Simulation summary

hexagonal Nb3MnO6 [#182]
functional: MACE-MPA-0 (machine-learned potential)
remark: without LO-TO splitting
highest optical phonon frequency at Γ: 570 cm⁻¹

Y2PtTe [R-3m]
functional: SevenNet-0 (machine-learned potential)
remark: without LO-TO splitting
highest optical phonon frequency at Γ: 152 cm⁻¹

tetragonal LaNiRuGe2 [#119]
functional: PBEsol
remark: without LO-TO splitting
highest optical phonon frequency at Γ: 282 cm⁻¹

trigonal Ag2MnTi2S6 [#162]
functional: r2SCAN+U
remark: without LO-TO splitting
highest optical phonon frequency at Γ: 327 cm⁻¹

tetragonal AISe
functional: optPBE-vdW
remark: without LO-TO splitting
highest optical phonon frequency at Γ: 191 cm⁻¹
measured: highest zone-centre phonon = 219 cm⁻¹ (single crystal, polarised far-infrared reflectivity at room temperature)

tetragonal ScIrGa5 [#123]
functional: HISS
remark: without LO-TO splitting
highest optical phonon frequency at Γ: 270 cm⁻¹

rhombohedral PbSn [#166]
functional: PBEsol
remark: without LO-TO splitting
highest optical phonon frequency at Γ: 161 cm⁻¹

cubic TiTaMo2 [#216]
functional: PBEsol
remark: without LO-TO splitting
highest optical phonon frequency at Γ: 269 cm⁻¹

monoclinic Mn2NbVO8 [#10]
functional: MACE-MPA-0 (machine-learned potential)
remark: without LO-TO splitting
highest optical phonon frequency at Γ: 699 cm⁻¹

trigonal SrAgRhF6 [#149]
functional: r2SCAN
remark: has imaginary modes; without LO-TO splitting
highest optical phonon frequency at Γ: 528 cm⁻¹

rhombohedral Ca2NBr (calcium nitride bromide) [#160]
functional: r2SCAN
remark: without LO-TO splitting
highest optical phonon frequency at Γ: 425 cm⁻¹

hexagonal PbRhO3 [#194]
functional: MACE-MPA-0 (machine-learned potential)
remark: without LO-TO splitting
highest optical phonon frequency at Γ: 580 cm⁻¹

Ca4GdO(BO3)3 [Cm]
functional: r2SCAN
remark: without LO-TO splitting
highest optical phonon frequency at Γ: 1352 cm⁻¹

tetragonal YZn2Al2 [#139]
functional: PBEsol
remark: without LO-TO splitting
highest optical phonon frequency at Γ: 305 cm⁻¹

Cr6AlSi [P4/mmm]
functional: PET-OMat-S (machine-learned potential)
remark: without LO-TO splitting
highest optical phonon frequency at Γ: 393 cm⁻¹

trigonal In3P2As [#156]
functional: PBEsol
remark: without LO-TO splitting
highest optical phonon frequency at Γ: 321 cm⁻¹

TaTe4 [P4/ncc]
functional: r2SCAN+rVV10
remark: without LO-TO splitting
highest optical phonon frequency at Γ: 185 cm⁻¹

monoclinic Li3Ca2SbO6 [#12]
functional: r2SCAN0
remark: without LO-TO splitting
highest optical phonon frequency at Γ: 654 cm⁻¹

Cd5MgSe3Te3 [P3m1]
functional: PET-MAD-S 1.6+D3(BJ) (machine-learned potential)
remark: without LO-TO splitting
highest optical phonon frequency at Γ: 310 cm⁻¹

C6H4BCl3N2Se [C2/m], at 1.5 GPa
functional: rVV10
remark: without LO-TO splitting
highest optical phonon frequency at Γ: 3175 cm⁻¹

cubic lead hafnium oxide
functional: r2SCANh
remark: without LO-TO splitting
highest optical phonon frequency at Γ: 577 cm⁻¹

wurtzite zinc monosulfide
functional: AM05
remark: without LO-TO splitting
highest optical phonon frequency at Γ: 334 cm⁻¹
measured: ZnS (F-43m): highest zone-centre phonon = 278 cm⁻¹ (at 16 K, by Raman scattering)

tetragonal Na2CsNbO4 [#121], -1% biaxial strain parallel to (001)
functional: vdW-DF3-opt2
remark: without LO-TO splitting
highest optical phonon frequency at Γ: 792 cm⁻¹

orthorhombic Si7C [#38], +3.38% [100]/[001] shear strain
functional: MACE-MPA-0 (machine-learned potential)
remark: without LO-TO splitting
highest optical phonon frequency at Γ: 509 cm⁻¹